DFT results

CaMg2Sb2(0001)/InGaP2(100) [zincblende (110)] heterointerface by r2SCAN+rVV10 with HSE06 band edges => valence band offset (CaMg2Sb2 relative to InGaP2) 0.52 eV, conduction band offset (CaMg2Sb2 relative to InGaP2) -0.09 eV
orthorhombic CuO2Rb in Cmcm by LDA => cell volume per atom 18 Å³/atom; vs observed: volume 19.50 Å³/atom (diffraction)
hexagonal GaH2O6P2Rb in P63mc by r²SCAN => cell volume per atom 13 Å³/atom
orthorhombic Rh3Si5U2 in Ibam by r²SCAN => Drude plasma frequency 1.70 eV, Fermi velocity vF (rms) 1.75 ×10⁵ m/s, ρ0 × λ 33.1 ×10⁻¹⁶ Ω m², minimum plasma energy ħω_p 1.39 eV, Drude plasma energy (maximum over directions) 1.91 eV, product of resistivity and electron mean free path along the most favourable axis 28.1 ×10⁻¹⁶ Ω m²
tetragonal CuGaRh2 in P4/mmm by r²SCAN => Drude plasma frequency 4.77 eV, Fermi velocity vF (rms) 3.20 ×10⁵ m/s, ρ0 × λ 8.21 ×10⁻¹⁶ Ω m², minimum plasma energy ħω_p 4.62 eV, Drude plasma energy (maximum over directions) 5.06 eV, product of resistivity and electron mean free path along the most favourable axis 7.32 ×10⁻¹⁶ Ω m²
cubic GaHfPdPt in F-43m by r²SCAN => electronic density of states at the Fermi level N(EF) 0.47 per eV per atom
In4GaN5 in Cmc21 by r²SCAN => net magnetic moment μ 0.0 Bohr magnetons per atom
chalcopyrite CdP2Sn in I-42d by r²SCAN => ρ 4.766 g/cm³, average distance from each atom to its closest neighbor 2.536 Å, lattice parameter along the a axis 5.934 Å, cell parameter along the c axis 11.60 Å, mean distance d_avg of the 4 nearest atoms from the Sn site 2.522 Å; vs observed: density 4.853 g/cm³ (chalcopyrite, X-ray), a = 5.9, c = 11.52 Å
HfScPdAu3 in Imm2 by PET-OMat-S (machine-learned potential) => compression modulus 137 GPa
NiSb2F12 in P-1 by r2SCAN+U+rVV10 => root-mean-square displacement of nickel atoms along a at 298 K 0.096 Å, rms displacement of Ni along the b axis at 298 K 0.089 Å, root-mean-square displacement of nickel along the c axis at 298 K 0.100 Å, root-mean-square displacement of antimony atoms along a at 298 K 0.095 Å, rms displacement of Sb along the b axis at 298 K 0.088 Å, root-mean-square displacement of antimony along the c axis at 298 K 0.097 Å
InSbSe3 in Cmc21 by HSE06 => calculated Eg^dir 1.41 eV, calculated band-gap energy (incl. SOC) 0.58 eV, calculated SOC-corrected minimum direct gap 1.33 eV; vs observed: InSbSe3 (Pnma): band gap 0.92 eV (optical measurement)
cubic BeSe4Zn3 in P-43m by r²SCAN => main component Vzz of the EFG tensor at Zn 1.80 ×10²¹ V/m², Zn quadrupolar asymmetry parameter ηQ 0.00, Zn quadrupolar coupling magnitude 5.31 MHz, max. NQR freq. (Zn) 1.59 MHz, main component Vzz of the EFG tensor at Be 0.00 ×10²¹ V/m², main component Vzz of the EFG tensor at Se 1.39 ×10²¹ V/m²
W4Se5Te3 in P3m1, +1% uniaxial strain along [1-100] by r2SCAN+rVV10 => cell volume per atom 23 Å³/atom
tetragonal Cl5Cs2OOs in I4mm by r2SCAN+rVV10 => VB1–VB2 splitting in the spin channel of the VBM 0.00 eV
orthorhombic Al6Cu5Mn in Immm by r²SCAN (remark: metallic, and in good metals electrons carry most of the heat) => Pugh's ratio B/G 2.09, longitudinal sound velocity 6.09 km s⁻¹, transverse speed of sound 3.29 km s⁻¹, average elastic wave velocity vm 3.67 km s⁻¹, Debye temperature (ΘD) 466 K, κph,min 1.3 W/(m·K)
cubic AsCo7Si16 in Fm-3m by r²SCAN => compression modulus 173 GPa